Computed values

HfN2O8Sr (P-3)
functional: MACE-MPA-0 (machine-learned potential)
V/N: 12.1 Å³/atom

Cl8SnTl6 (R-3)
functional: r2SCAN+rVV10
V/N: 31.0 Å³/atom

CoIrPd (Pmmn)
functional: r²SCAN
V/N: 13.5 Å³/atom

BeCdSe2 (Pna21)
functional: r2SCAN+rVV10
V/N: 21.9 Å³/atom

spinel Cr2FeS4
functional: revTPSS
V/N: 17.2 Å³/atom
lab value: volume 17.85 Å³/atom (diffraction)

BCuS2 (I-42d), +1.5% uniaxial strain along [001]
functional: PET-MAD-S 1.6+D3(BJ) (machine-learned potential)
V/N: 14.0 Å³/atom

thoreaulite (O6SnTa2)
functional: r²SCAN
V/N: 13.0 Å³/atom
lab value: O6SnTa2 (Cc): volume 12.85 Å³/atom (diffraction)

Se4Ti3 (P63/m)
functional: r²SCAN
V/N: 21.8 Å³/atom

CoTa (P4/mmm)
functional: GGA-PBEsol
remark: not the ground state
V/N: 14.1 Å³/atom

C10H6Tl2F4N4 (C2/m), at 2 GPa
functional: HSE06+D3(BJ)
V/N: 11.2 Å³/atom

MoRh8 (I4/mmm), -1% biaxial strain in the (001) plane
functional: GGA-PBEsol
V/N: 13.6 Å³/atom

Nb3Pd (Pm-3n)
functional: r²SCAN
V/N: 17.3 Å³/atom

CoPRu (P4/nmm)
functional: r²SCAN
V/N: 12.6 Å³/atom

PdSiS3 (C2/m)
functional: DFT-LDA
V/N: 19.1 Å³/atom

AsBeLi (P63/mmc)
functional: r²SCAN
V/N: 13.0 Å³/atom
lab value: AsBeLi (P4/nmm): volume 14.57 Å³/atom (diffraction)

Ca4MgN6Si2 (Fddd)
functional: r²SCAN
V/N: 13.5 Å³/atom